At the HSE06+BSE level, FeAcLiH6 (P3m1) (-1.5% [0001] uniaxial strain, lateral dimensions fixed) shows a binding energy of the lowest direct exciton of 0.641 eV. At the GGA-PBEsol level, PtIr3Mo2W2 (Cmm2) shows a lowest optical phonon at the zone centre (negative if imaginary) of 103.5 cm⁻¹, an electron-phonon coupling constant λ of 0.313 and an electrons' mean free path at 300 K of 10.04 nm. At the r²SCAN level, GaPd12Y3 (P4/mmm) shows a formation energy of -0.8 eV per atom. According to r2SCAN+U, YCrTeO6 (P-31c) has a nearest neighbours (Te–O) of 1.93 Å, a nearest neighbours (Cr–O) of 1.99 Å and a nearest neighbours (Y–O) of 2.30 Å. According to PBEsol ΔSCF, scaled to measurement, LuNaSiO4 (Pnma) has an estimated energy of Ce³⁺'s lowest 4f-5d absorption of 3.51 eV. At the HSE level, Al on Zn's site next to a vacancy of Te in ZnTe (F-43m) (remark: the host may rearrange around Al_Zn–v_Te(-1); Al_Zn–v_Te can rearrange into a lower defect; v_Te can rearrange into a lower defect) shows a binding energy (positive if they attract) (Fermi level at the conduction band's bottom) of 1.86 eV. According to r²SCAN, Ti2HfSe (Cmcm) has a field gradient Vzz (Hf) of 23.0 ×10²¹ V/m², a field gradient's asymmetry (Hf) of 0.05, a quadrupole coupling size (Hf) of 1873 MHz, a highest NQR line (Hf) of 401 MHz, a field gradient Vzz (Ti) of -2.46 ×10²¹ V/m² and a field gradient's asymmetry (Ti) of 0.00. At the HSE level, Sr4Mn3Ge3O15 (P63/m) shows a calculated gap of one spin of 5.22 eV. At the r2SCAN+rVV10 level, TaTeS (P21/m) shows an exfoliation energy of 24.3 meV/Å². According to r2SCAN+rVV10 with HSE06 band edges, an antimony-on-gallium antisite in AlGaSb2 (R3m) (remark: further charges may be stable) has an emission width at 300 K (electron capture at charge +2) of 0.19 eV. At the r²SCAN level, Na2O2 (P-62m) shows a nearest neighbours (O–O) of 1.52 Å and a nearest neighbours (Na–O) of 2.29 Å. According to r²SCAN, pyrochlore Gd2Ge2O7 has a mean on site force constant (Gd) of 252 N/m, a mean on site force constant (Ge) of 365 N/m and a mean on site force constant (O) of 224 N/m. At the r2SCAN+rVV10 shifted to the HSE06 gap level, GaI2 (R3c) shows a refractive index at long wavelengths of 2.25, an electronic permittivity of 5.04, a refractive index at 589 nm of 2.38, a birefringence at long wavelengths of 0.045, a birefringence at 589 nm of 0.055 and a Abbe number of 12. At the r²SCAN level, Ga2RhFe (P4/mmm) shows a volume of 13 Å³ per atom. According to r2SCAN+SOC, TiV2 (I4/mmm) has a magnetic anisotropy constant of 0.084 MJ/m³ and a magnetic anisotropy energy of 0.012 meV per magnetic atom. According to r²SCAN, SnCaO3 (Cmcm) (for T = 600 K) has a median free path (heat carriers) of 9.7 nm, a median speed (heat carriers) of 3.5 km/s and a median lifetime (heat carriers) of 2.5 ps.